Ti5GaSi2 (space group I4/mcm); r²SCAN; largest magnetic moment from the spin density integrated over an atomic sphere: 0.54 Bohr magnetons; relative energy of the lowest-lying non-altermagnetic spin structure (lowest altermagnet taken as zero): -12 meV per magnetic atom
URuSb2 (space group P4/nmm); r²SCAN; largest magnetic moment from the spin density integrated over an atomic sphere: 2.30 Bohr magnetons
CuMnPtS4 (space group Imma); r²SCAN; largest magnetic moment from the spin density integrated over an atomic sphere: 3.66 Bohr magnetons; mean spin-splitting energy over the uppermost 1 eV of the occupied bands: 0.038 eV; splitting between spin-up and spin-down bands averaged over the bottom 1 eV of empty states: 0.056 eV; relative energy of the lowest-lying non-altermagnetic spin structure (lowest altermagnet taken as zero): 20 meV per magnetic atom
Ca2OsIO6 (space group C2/m); r²SCAN; largest magnetic moment from the spin density integrated over an atomic sphere: 0.35 Bohr magnetons
Sr2FeWO6 (space group P-1); r2SCAN+U; largest magnetic moment from the spin density integrated over an atomic sphere: 3.48 Bohr magnetons [expt.: Sr2FeWO6 (P21/c): ordered moment = 3.86 μB (for Fe, 10 K, neutron powder diffraction)]
YMn4Ga8 (space group I4/mmm); r²SCAN; largest magnetic moment from the spin density integrated over an atomic sphere: 3.27 Bohr magnetons; relative energy of the lowest-lying non-altermagnetic spin structure (lowest altermagnet taken as zero): -37 meV per magnetic atom
V4CoAuC2 (space group P-6m2); r²SCAN; largest magnetic moment from the spin density integrated over an atomic sphere: 1.74 Bohr magnetons
Mg3CrBr8 (space group C2/m); r2SCAN+U+rVV10; largest magnetic moment from the spin density integrated over an atomic sphere: 3.57 Bohr magnetons
NbCoRu2 (space group Amm2); r²SCAN; largest magnetic moment from the spin density integrated over an atomic sphere: 1.55 Bohr magnetons; relative energy of the lowest-lying non-altermagnetic spin structure (lowest altermagnet taken as zero): -17 meV per magnetic atom
AcFeTeO6 (space group P-31c); r2SCAN+U; largest magnetic moment from the spin density integrated over an atomic sphere: 4.02 Bohr magnetons
SrLa2Fe2O7 (space group I4/mmm); r2SCAN+U; largest magnetic moment from the spin density integrated over an atomic sphere: 3.84 Bohr magnetons
NbFe6Ge6 (space group P6/mmm); r²SCAN; largest magnetic moment from the spin density integrated over an atomic sphere: 2.50 Bohr magnetons; relative energy of the lowest-lying non-altermagnetic spin structure (lowest altermagnet taken as zero): -322 meV per magnetic atom [expt.: ordered moment = 2.05 μB (for Fe, 2 K, powder neutron diffraction)]